First ionization energy
- Ni: 7.64 eV
- Ce: 5.54 eV
- Ir: 8.97 eV
- Pu: 6.03 eV
- H: 13.60 eV
- Ge: 7.90 eV
- Al: 5.99 eV
- Pm: 5.58 eV
- Cm: 5.99 eV
- Sr: 5.69 eV